DFT results

Calculations on ZrV2Te6 (space group C2/m) with r2SCAN+rVV10 yield a calculated band gap with SOC of 0.00 eV.

With r²SCAN, we obtain for Bi3CuO6 (space group Cmc21) a calculated band gap with SOC of 0.00 eV.

Calculations on a random alloy of Cu2CdGeTe2Se2 (space group I-42m) with HSE06 yield a calculated band gap with SOC of 0.65 eV, a calculated band gap bowing parameter of 0.28 eV and an E$_{g}$ bowing b including spin-orbit effects of 0.22 eV.

With r²SCAN, we obtain for Ce$_{2}$UN$_{3}$ (space group Immm) a calculated band gap with SOC of 0.00 eV.

Calculations on Sc$_{3}$Te (space group Cmcm) with r²SCAN yield a calculated band gap with SOC of 0.00 eV.

Calculations on La$_{2}$SnO (space group P4/nmm) with HSE06 yield a calculated band gap with SOC of 0.00 eV.

Calculations on Sc$_{5}$ZrAu$_{6}$ (space group Immm) with r²SCAN yield a calculated band gap with SOC of 0.00 eV.

With HSE06, we obtain for Cu$_{2}$AlTe$_{3}$ (space group Cc) a calculated band gap with SOC of 0.00 eV.

With HSE06, we obtain for a random alloy of Cu$_{2}$SiSe$_{2.25}$S$_{0.75}$ (space group Cc) a calculated band gap with SOC of 1.60 eV and a calculated band gap bowing parameter of 0.23 eV.

Calculations on a random alloy of Sn$_{0.881}$Si$_{0.119}$O$_{2}$ (space group P4$_{2}$/mnm) with HSE06 yield a calculated band gap with SOC of 2.90 eV and a calculated band gap bowing parameter of 4.99 eV.

With r²SCAN, we obtain for Y$_{2}$TaIr$_{3}$ (space group P6$_{3}$/mmc) a calculated band gap with SOC of 0.00 eV.

Calculations on KCePuS$_{4}$ (space group Imma) with r2SCAN+rVV10 yield a calculated band gap with SOC of 0.00 eV.

Calculations on a random alloy of Ga0.923B0.077P (space group F-43m) with HSE06 yield a calculated band gap with SOC of 2.13 eV, a calculated minimum of E$_{c}$(k) − E$_{v}$(k) over the k-points evaluated of 2.94 eV and a calculated band gap bowing parameter of 1.04 eV.

Calculations on Ca2SbAs2 (space group P4/mbm) with r2SCAN+rVV10 yield a calculated band gap with SOC of 0.00 eV.

Calculations on Rb$_{3}$Tl$_{3}$As$_{2}$ (space group Cmcm) with r2SCAN+rVV10 yield a calculated band gap with SOC of 0.00 eV.

Calculations on NdHg2 (space group P6/mmm) with r²SCAN (remark: 4f levels left out) yield a calculated band gap with SOC of 0.00 eV.

Calculations on a random alloy of CuAlTe0.75S1.25 (space group I-42d) with HSE06 yield a calculated band gap with SOC of 2.16 eV.

With HSE06, we obtain for a random alloy of CdSTe (Te content 10%) (space group P6$_{3}$mc) a calculated band gap with SOC of 1.87 eV, a calculated band gap bowing parameter of 2.14 eV and an E$_{g}$ bowing b including spin-orbit effects of 3.05 eV.

Calculations on U$_{2}$MnCo$_{3}$Si$_{4}$ (space group P-4m2) with r²SCAN yield a calculated band gap with SOC of 0.00 eV.

Calculations on NaAg2Np3S8 (space group R3m) with r2SCAN+rVV10 yield a calculated band gap with SOC of 0.00 eV.

Calculations on a random alloy of GeS0.5Se0.5 (space group Pnma) with HSE06 yield a calculated band gap with SOC of 1.50 eV and a calculated band gap bowing parameter of 0.05 eV. Measurements on undoped GeS0.5Se0.5 (alloy, Pnma) find a band gap of 1.28 eV (optical absorption).

With r²SCAN, we obtain for ScPt$_{5}$Sb (space group P4/mmm) a calculated band gap with SOC of 0.00 eV.

Calculations on Mn$_{2}$CoAu (space group P4/mmm) with r²SCAN yield a calculated band gap with SOC of 0.00 eV.

Calculations on Pd$_{4}$PtAu$_{7}$ (space group P-3m1) with r²SCAN yield a calculated band gap with SOC of 0.00 eV.

Calculations on a random alloy of CuBS1.25Se0.75 (space group I-42d) with HSE06 yield a calculated band gap with SOC of 2.49 eV and a calculated band gap bowing parameter of 0.51 eV.

With r²SCAN, we obtain for Hf$_{6}$GaAs$_{2}$ (space group P-62m) a calculated band gap with SOC of 0.00 eV.

Calculations on Mg$_{3}$AsN (space group Imma) with HSE06 yield a calculated band gap with SOC of 2.21 eV.

With HSE06, we obtain for copper indium sulfide (space group R3m) a calculated band gap with SOC of 0.00 eV. In experiments on CuInS2 (I-42d), the band gap is 1.56 eV.

Calculations on NiPd9Sn2 (space group P4/mmm) with r²SCAN yield a calculated band gap with SOC of 0.00 eV.

With r²SCAN, we obtain for Sc$_{4}$C$_{2}$Bi (space group R-3m) a calculated band gap with SOC of 0.00 eV.

With HSE06, we obtain for HgGeSe (space group C2/m) a calculated band gap with SOC of 0.00 eV.

With r²SCAN, we obtain for rutile platinum dioxide a calculated band gap with SOC of 0.00 eV. Measurements on PtO2 (P-3m1) find a band gap of 1.3 eV (film, optical).